Simulation summary

BaCdSiTe₄ (Ama2, No. 40) was studied in r²SCAN+rVV10, where its crystal density equals 5.23 g/cm^3, its decomposition energy (negative if stable) equals 2 meV per atom and its atomisation energy per atom equals 3.45 eV/atom. Within r²SCAN+rVV10, AgIn₃P₂Se₂ (P4̄m2, No. 115) is found to have a compression modulus of 61 GPa. Within PBEsol, MoSi2-type Au₂Al ((001) in-plane biaxial strain of -1%) is found to have a wavenumber of the lowest-lying optical phonon at the Brillouin zone centre (negative if imaginary) of 91.05 1/cm. gamma-MnS (P63mc) was studied in r2SCAN, where its ΘCW equals -937 K. Measurements on it find a Curie-Weiss temperature of -938 K (γ). Within PET-MAD-S 1.6 (machine-learned potential), A15 Nb₃Au ((110) in-plane biaxial strain of -0.5%) is found to have a wavenumber of the lowest-lying optical phonon at the Brillouin zone centre (negative if imaginary) of 47.41 1/cm. Within r²SCAN+SOC, conduction-band electrons in CdZnSeS (P3m1, No. 156) is found to have a Seebeck coefficient S at room temperature and doping concentration 1e+18 cm⁻³ of -250 μV/K, a Seebeck coefficient S at room temperature and doping concentration 1e+19 cm⁻³ of -92 μV/K and a Seebeck coefficient S at room temperature and doping concentration 1e+20 cm⁻³ of -26 μV/K. ZnGaON (Pmc2₁, No. 26) was studied in r2SCAN, where its elastic tensor component C11 equals 299 GPa, its elastic tensor component C12 equals 121 GPa, its elastic tensor component C13 equals 99.9 GPa, its elastic tensor component C22 equals 260 GPa, its elastic tensor component C23 equals 111 GPa and its elastic tensor component C33 equals 287 GPa. Within r²SCAN+rVV10, Cmcm InBr(010) on P-4m2 InGaAs2(100) [zincblende (110)] is found to have an ideal work of separation (W_sep) of 0.407 J/m², a shortest interatomic distance across the interface of 2.72 Å and a dipole potential step across the interface of -0.522 eV. Within r²SCAN+SOC, PbHg2F8 (I-42m) is found to have a spin splitting of the valence band of 55 meV and a spin splitting of the conduction band of 0.00 meV. LaCoPN (P4/nmm, No. 129) was studied in HSE06, where its maximum absolute site-projected moment within Co spheres equals 0.77 Bohr magnetons. Ta₈Ir (I4/mmm, No. 139) was studied in optB88-vdW (remark: doubtful: it includes the strain energy of another functional's geometry), where its E_f equals -0.20 eV/atom. N on the O site in hafnium titanate (P1̄, No. 2) (2i, frac. coords. 0.22 0.08 0.88, growth conditions minimizing the defect's E_form) was studied in r²SCAN with HSE06 band edges (remark: further charges may be stable), where its formation energy (EF = Eg/2) equals 2.23 eV. Within r2SCAN, YSiAsO₆ (P312, No. 149) is found to have a compression modulus of 196 GPa. Within optB88-vdW, TiIn₇ (Fm3̄m, No. 225) is found to have a density of states within about 0.2 eV of the Fermi energy of 0.767 states/eV per atom. Within r²SCAN+rVV10, tungsten sulfoselenide (P6̄m2, No. 187) is found to have a crystal density of 8.43 g/cm^3, a decomposition energy (negative if stable) of 13 meV per atom and an atomisation energy per atom of 5.46 eV/atom. MgAgAu2Zn (P21/m) was studied in r2SCAN, where its Fermi-level density of states equals 0.24 per eV per atom. Within r²SCAN+U, TlBa2CuHgO5 (I4mm) is found to have a Fermi-level density of states of 0.16 per eV per atom. Nb₅As₄ (I4/m, No. 87) was studied in r2SCAN, where its plasma energy equals 2.39 eV, its √⟨v_F²⟩ equals 3.48 ×10⁵ m/s, its product of electrical resistivity ρ and carrier mean free path λ equals 31.8 ×10⁻¹⁶ Ω m², its ωp,min equals 2.00 eV, its largest intraband plasma frequency equals 3.02 eV and its ρ × λ (best axis) equals 20.8 ×10⁻¹⁶ Ω m². Within r²SCAN+rVV10, the (100) surface of SbSeI (Pnma) is found to have a surface energy γ of 0.21 J/m². Within r²SCAN+rVV10, amorphous Si₀.₆₄Al₀.₃₆O₀.₆₉N₀.₇₅ (remark: a learned potential made the glass) is found to have a volumetric mass density of 2.92 g/cm^3. O vacancy in CoNbO4 (C2/m) (site 4i at 0.26 0 0.64) was studied in r²SCAN with HSE06 band edges (remark: further charges may be stable), where its trap level Et − Ev (+/0) equals 2.29 eV and its trap depth Ec − Et (+/0) equals 1.07 eV. TaO(PO4) (Cc) was studied in r2SCAN (remark: without LO-TO splitting), where its highest Γ-point phonon frequency equals 1171 1/cm. Within r2SCAN, tantalum disilicide (I4/mmm, No. 139) is found to have an atomic volume of 14.5 A^3/atom. In experiments on TaSi2 (P6422), the volume is 14.47 Å³/atom (diffraction). Ca₂InN (Cmcm, No. 63) was studied in r2SCAN, where its median phonon energy weighted by contribution to the resistivity at 77 K equals 4.5 meV. Within r²SCAN+rVV10, C₆H₉NO₃ (Pca2₁, No. 29) is found to have an atomic volume of 8.6 A^3/atom. Within HSEsol+SOC, InSnSb (P63mc) (remark: doubtful) is found to have a density of states within about 0.2 eV of the Fermi energy of 0.340 states/eV per atom. FrCsAu₆Se₄ (C2/m, No. 12) was studied in PBEsol, where its compression modulus equals 13 GPa. HfNbB₃ (Cmcm, No. 63) was studied in r2SCAN, where its Fermi-level density of states equals 0.14 per eV per atom. FeNi4 (Immm) (+1.5% biaxial strain in the (100) plane) was studied in AM05, where its net magnetic moment μ equals 1.04 μ_B/atom. In the lab, unstrained Fe0.2Ni0.8 (alloy, Fm-3m) shows a saturation moment per atom of 1.06 μB (magnetization below 5 K). Interstitial H in HgZnTe2 (P-4m2) (in the growth that favours it most) was studied in r²SCAN+rVV10 with HSE06 band edges (remark: further charges may be stable), where its defect formation energy ΔHD,q (q = +1, EF = EV) equals 1.18 eV and its defect formation energy ΔHD,q (q = -1, EF = EV) equals 2.92 eV. AgAlSnS4 (I-4) was studied in r2SCAN, where its valence-band separation Ev1 − Ev2 equals 0.19 eV. Within r2SCAN, Sc₂ZnIn₂ (Amm2, No. 38) is found to have an E_f of -0.46 eV/atom.